| Compound | Space group | Case | experimental value | Method | Remark | Result |
|---|---|---|---|---|---|---|
| Tl2ReI4Cl2 | C2/m | - | - | r2SCAN+rVV10 | - | net magnetic moment μ 0.00 μ_B/atom |
| InB4NAs4 | R3m | - | - | HSE06 | - | computed direct gap E_g,dir 1.002 eV |
| G-phase Sc6Ni16Ge7 | - | - | - | r2SCAN | - | average net Bader charge per Sc atom 1.54 e; average net Bader charge per Ni atom -0.46 e; average net Bader charge per Ge atom -0.27 e |
| monoclinic Rb3HBrCl | P21/m | - | - | r2SCAN+rVV10 | - | energy above the ground-state hull 23 meV per atom; cohesion energy 2.76 eV atom⁻¹; density 3.03 g cm⁻³ |
| cubic Ca5Pd6Ge6 | Im-3m | - | - | r2SCAN | - | T_c assuming an effective Coulomb repulsion μ* of 0.10 0.00 K; T_c assuming an effective Coulomb repulsion μ* of 0.16 0.00 K |
| tetragonal TmCuAs2 | P4/nmm | (100) facet, top layer TmCuAs2, then TmCuAs2 | - | r2SCAN | - | surface formation energy 1.26 J m⁻² |
| triclinic NdMoO4Br | P-1 | missing O atom, site 2i at 0.18 0.51 0.46, in the growth that favours it most | - | r2SCAN with HSE06 band edges | - | formation energy in the 0 charge state with the Fermi level at the valence band maximum 2.77 eV; formation energy in the -1 charge state with the Fermi level at the valence band maximum 5.62 eV |
| hexagonal EuMg5 | P6/mmm | - | - | PBEsol | - | bulk modulus 32 GPa |
| monoclinic Sn6TeSe3S2 | C2/m | - | - | r2SCAN+rVV10 | - | N_5s(E_F) of Sn in states/(eV·Sn atom) 0.016; N_5p(E_F) of Sn in states/(eV·Sn atom) 0.032; N_5s(E_F) of Te in states/(eV·Te atom) 0.005; N_5p(E_F) of Te in states/(eV·Te atom) 0.041; N_4p(E_F) of Se in states/(eV·Se atom) 0.026; N_3p(E_F) of S in states/(eV·S atom) 0.016 |
| 1L-MoSTe/1L-tungsten diselenide | - | - | - | r2SCAN+rVV10 with HSE06 band edges | this method failed a lab check: barrier for holes | VBO (WSe2 − MoSTe) -0.438 eV |
| alumina with a Lu3Bi metal gate | - | - | - | r2SCAN | a learned potential made the glass | work function of the metal surface exposed by separating the interface 3.09 eV; W_sep (unrelaxed) 2.43 J m⁻² |
| triclinic MnFeTi2O6 | P1 | at 600 K | - | r2SCAN+U | - | a-axis lattice thermal conductivity of a single 100 nm grain 3.3 W m⁻¹ K⁻¹; phonon thermal conductivity in the b direction inside one 100 nm grain 3.3 W m⁻¹ K⁻¹; grain-interior phonon thermal conductivity parallel to c at 100 nm grain size 3.0 W m⁻¹ K⁻¹ |
| NiAs-type FeSb | - | - | - | r2SCAN with spin-orbit coupling, self-consistent | - | MAE per unit volume K in r2SCAN with self-consistent spin-orbit coupling 2.06 MJ/m³; E_MCA per magnetic atom (self-consistent r2SCAN+SOC) 0.475 meV |
| A15 V3Ir | - | - | - | rev-vdW-DF2 | - | formation energy from the elements -0.50 eV atom⁻¹ |
| a-Ge–Sb–Se (23 at.% Ge, 18 at.% Sb and 59 at.% Se) | - | - | - | r2SCAN+rVV10 | a learned potential made the glass | harmonic lattice specific heat C_V at 500 K 0.288 kJ/(kg K); harmonic lattice specific heat C_V at 600 K 0.289 kJ/(kg K) |
| rhombohedral CdZnIn4O8 | R3m | - | - | PET-MAD-S 1.6 (machine-learned potential) | - | average volume per atom 13.2 A^3/atom |
| tetragonal Cs2PuBr4 | I4/mmm | - | - | r2SCAN+U | - | saturation magnetization 0.22 T |
| orthorhombic Ti2MoAlN2 | Imm2 | at 12 GPa | - | PBEsol | - | lowest optical phonon frequency at Γ (imaginary shown as negative) 163.1 cm⁻¹ |
| monoclinic Ho4CdS7 | Cm | - | - | TASK | 4f levels left out | computed E_g^dir − E_g (TASK) 0.38 eV |
| rhombohedral Ba4Mn3HfO12 | R-3m | - | - | r2SCAN+U | - | shear elastic modulus 69.3 GPa; E 178 GPa; transverse contraction ratio 0.28; density 6.75 g cm⁻³; bulk modulus 135 GPa; universal elastic anisotropy index 0.55 |
| hexagonal close-packed Zn | - | - | C66 = 67 GPa (hcp, single crystal, from (c11-c12)/2) | optB88-vdW | - | single-crystal elastic constant C66 62.3 GPa |
| tetragonal KCd2GaO4 | I-42m | - | - | r2SCAN | - | energy above the ground-state hull 56 meV per atom; cohesion energy 3.74 eV atom⁻¹; density 5.56 g cm⁻³ |
| cubic MgCu2 | Fd-3m | - | formation enthalpy = -34.79 kJ/mol, or -0.1202 eV/atom (powder, solution calorimetry in liquid aluminium) | vdW-DF3-opt2 | - | formation energy from the elements -0.14 eV atom⁻¹ |
| monoclinic ZrSi | C2/c | - | ZrSi (Cmcm): volume = 17.49 Å³/atom (diffraction) | PBEsol | - | average volume per atom 17.3 A^3/atom |
| orthorhombic BaAu2P4 | Fddd | +1% biaxial strain in the (010) plane | - | PET-MAD-S 1.6 (machine-learned potential) | - | lowest optical phonon frequency at Γ (imaginary shown as negative) 11.86 cm⁻¹ |
| HgP2 | Cm | (11-20) surface, 8.3 Å film | - | HISS+SOC | doubtful | E_vac − E_F 4.80 eV |
| monoclinic Na2YBiO4 | P2/m | - | - | rev-vdW-DF2 | - | average volume per atom 14.5 A^3/atom |
| tetragonal Ta2Au3 | I4/mmm | - | - | r2SCAN | - | average volume per atom 17.4 A^3/atom |
| trigonal GdPtCrO6 | P-31c | - | - | r2SCAN | - | magnitude of the Gd spin magnetic moment with spin-orbit coupling 6.84 μ_B; magnitude of the Cr spin magnetic moment with spin-orbit coupling 1.41 μ_B; total spin moment (SOC included) 8.03 μB per formula unit |
| GaP/AlAs0.4375P0.5625 on AlP(001) | - | - | - | HSE06 + spin-orbit coupling | - | CBO (AlAs0.4375P0.5625 − GaP) -0.506 eV; VBO (GaP − AlAs0.4375P0.5625) 0.276 eV; computed band gap of GaP 2.149 eV; computed band gap of AlAs0.4375P0.5625 1.919 eV |
| tetragonal RhNi3 | I4/mmm | on the lattice of CoNi3 | - | PBEsol | - | lowest optical phonon frequency at Γ (imaginary shown as negative) 216.2 cm⁻¹ |
| Cu10Te4S13 | Cm | Nb on Te's site, site 2a at 0.7 0 0.47 | - | r2SCAN with HSE06 band edges | further charges may be stable | number of unpaired spins in charge state +1 0.00; number of unpaired spins in charge state 0 1 |